L12 Cu$_3$Pt, (111) biaxial strain, ε = +1.5% | r2SCAN meta-GGA | (ρλ)_ab 9.843 10⁻¹⁶ Ω m² | out-of-plane (c-axis) ρλ product 7.741 10⁻¹⁶ Ω m² | strain energy per atom 5.112 meV atom⁻¹ | average in-plane normal stress (+ tensile, − compressive) 4.290 GPa
layered LiRhO2 [R-3m] | DFT (PBE) | lowest ω$_{opt}$(Γ) (< 0 if imaginary) 131.0 cm^-1
NiCuGa intermetallic [P3m1, No. 156] | PET-OMat-S (machine-learned potential) | c$_{44}$ 37.00 GPa | ν$_{VRH}$ 0.367 | longitudinal wave speed c$_L$ in a polycrystal 4.614 km/s | transverse wave speed c$_T$ in a polycrystalline solid 2.115 km/s | elastic Debye temperature θ$_D$ 304.5 K
silver indium gallium sulfide (Ag$_2$InGaS$_4$) [I$\bar{4}$, No. 82] | r2SCAN meta-GGA | density ρ 4.76 g/cc | E$_{hull}$ (compound itself excluded from the hull) 0 meV atom⁻¹ | crystal binding energy relative to isolated atoms 3.45 eV per atom
TiCuAl$_2$ intermetallic [P$\bar{6}$m2, No. 187] | EAM (force field) | lowest ω$_{opt}$(Γ) (< 0 if imaginary) 66.44 cm^-1
Cs2O [P21/c] | DFT (PBE) | volume 37.1 Å³/atom; vs expt.: Cs2O (R-3m): volume 33.10 Å³/atom (diffraction)
hafnium tungsten titanium carbide (HfWTiC) [P$\bar{6}$m2, No. 187] | optB86b-vdW | density of states within about 0.2 eV of the Fermi energy 0.971 states/eV per atom
potassium titanium fluoride (KTiF$_3$) [R$\bar{3}$c, No. 167] | r²SCAN+U | volume 14.9 Å³/atom
cesium silver antimonide (Cs$_3$Ag$_3$Sb$_2$) [R$\bar{3}$m, No. 166] | HSE06 hybrid DFT | computed minimum direct band gap 1.97 eV
MgCdS2 [P-4m2], +3% biaxial strain in the (001) plane, other dimensions held | GW (G0W0@PBE) | computed E$_g$ (direct) 3.118 eV
BaMg2Sb2 [P-3m1], +1.6% biaxial strain in the (0001) plane | HSE06@PBE | computed E$_g$ (direct) 1.901 eV
Ti3Co [Pm-3n] | DFT (PBE) | volume 14.9 Å³/atom
lithium manganese germanide (LiMn$_8$Ge$_3$) [Cmcm, No. 63] | r2SCAN meta-GGA | density ρ 6.58 g/cc | crystal binding energy relative to isolated atoms 3.38 eV per atom | electronic density of states at the Fermi level N(E$_F$) 0.57 per eV per atom
LuCu3Se2I2 [R3m] | r2SCAN meta-GGA | CBM effective mass 0.38 m₀
cesium copper gallium chloride (Cs$_2$CuGaCl$_6$) [Fm$\bar{3}$m, No. 225] | HSE06 hybrid DFT | computed minimum direct band gap 1.13 eV
Hf$_2$Pd intermetallic [I4/mmm, No. 139], (001) biaxial strain, ε = -0.5% | r2SCAN meta-GGA | (ρλ)_ab 12.05 10⁻¹⁶ Ω m² | out-of-plane (c-axis) ρλ product 12.07 10⁻¹⁶ Ω m² | strain energy per atom 0.715 meV atom⁻¹ | average in-plane normal stress (+ tensile, − compressive) -0.883 GPa